Experimental results

| compound | unit cell volume, lab-measured |
|---|---|
| Mg2B2O5 (P21/c, Z = 4, diffraction) | 342.4 Å³, or 9.51 Å³ per atom |
| C6H5ON3S (P21, Z = 2, diffraction) | 347.6 Å³, or 10.86 Å³ per atom |
| SiPd (Pnma, Z = 4, diffraction) | 116.1 Å³, or 14.51 Å³ per atom |
| RuSr2EuCu2O8 (Ru-1212, P4/mmm, 14 atoms per cell) | 170.2 Å³, or 12.16 Å³ per atom |
| Rb2MnCl6 (K2PtCl6 type, Fm-3m, Z = 4, X-ray powder diffraction) | 947 Å³, or 26.30 Å³ per atom |
| ScPtSb (F-43m, 12 atoms per cell, powder) | 251.5 Å³, or 20.96 Å³ per atom |
| LuPdBi (half-Heusler (MgAgAs type), F-43m, 12 atoms per cell, single crystal, 295 K, single-crystal X-ray diffraction) | 283.4 Å³, or 23.61 Å³ per atom |
| CH3ON (P-1, Z = 6, 120 K, diffraction) | 342.2 Å³, or 9.51 Å³ per atom |
| Ce3Zn22 (I41/amd, Z = 4, diffraction) | 1705 Å³, or 17.05 Å³ per atom |
| Al2Ce (C15 (Cu2Mg type), Fd-3m, Z = 8) | 519.7 Å³, or 21.65 Å³ per atom |
| K6Ti2O7 (P21/c, 30 atoms per cell, diffraction) | 574.9 Å³, or 19.16 Å³ per atom |
| Cs3AlGe2O7 (C2/c, Z = 4, diffraction) | 1012 Å³, or 19.47 Å³ per atom |
| Gd2O2S (P-3m1, 5 atoms per cell, powder, XRD pattern fitting) | 85.17 Å³, or 17.03 Å³ per atom |
| Fe2Te4O11 (P21/c, 68 atoms per cell, diffraction) | 970.3 Å³, or 14.27 Å³ per atom |
| PrSn3 (Pm-3m, 4 atoms per cell) | 104.9 Å³, or 26.22 Å³ per atom |
| SrNiO2 (Cmcm, Z = 4, diffraction) | 229.4 Å³, or 14.34 Å³ per atom |
| Pd (Fm-3m, 4 atoms per cell, powder, X-ray diffraction) | 58.84 Å³, or 14.71 Å³ per atom |
| TmCo2B2C (I4/mmm, Z = 2, polycrystal, 295 K, powder X-ray diffraction) | 128.4 Å³, or 10.70 Å³ per atom |
| C22H16N2O (P1, Z = 1, 293 K, diffraction) | 408 Å³, or 9.95 Å³ per atom |
| C12H6I2N (P-1, Z = 2, 293 K, diffraction) | 584.9 Å³, or 13.93 Å³ per atom |
| NiAs2 (pyrite, Pa-3, 12 atoms per cell, 298 K) | 191.4 Å³, or 15.95 Å³ per atom |
| Cs3Sb2I9 (P63/mmc, 28 atoms per cell, powder X-ray diffraction) | 1264 Å³, or 45.16 Å³ per atom |
| CeOs4As12 (filled skutterudite, Im-3, 34 atoms per cell) | 620.6 Å³, or 18.25 Å³ per atom |
| BaCl2 (fluorite, Fm-3m, 12 atoms per cell) | 395.4 Å³, or 32.95 Å³ per atom |
| RbAsSe2 (C2/c, Z = 16, diffraction) | 2108 Å³, or 32.94 Å³ per atom |
| Nd4(GeS4)3 (trigonal, R3c, hexagonal axes, 114 atoms per cell) | 2551 Å³, or 22.38 Å³ per atom |
| FeBe12 (ThMn12 type, I4/mmm, Z = 2) | 222.6 Å³, or 8.56 Å³ per atom |
| Yb2Ni15B9 (Cmce, Z = 8, 293 K, diffraction) | 2073 Å³, or 9.97 Å³ per atom |
| TiO2 (rutile, P42/mnm, 6 atoms per cell) | 62.4 Å³, or 10.40 Å³ per atom |
| GeSb6Te10 (R-3m, hexagonal axes, Z = 3, powder, X-ray diffraction) | 1606 Å³, or 31.48 Å³ per atom |
| Gd6Mn23 (Fm-3m, Z = 4, diffraction) | 1990 Å³, or 17.15 Å³ per atom |
| CoC4N14H6 (P-1, Z = 1, 293 K, diffraction) | 263.2 Å³, or 10.53 Å³ per atom |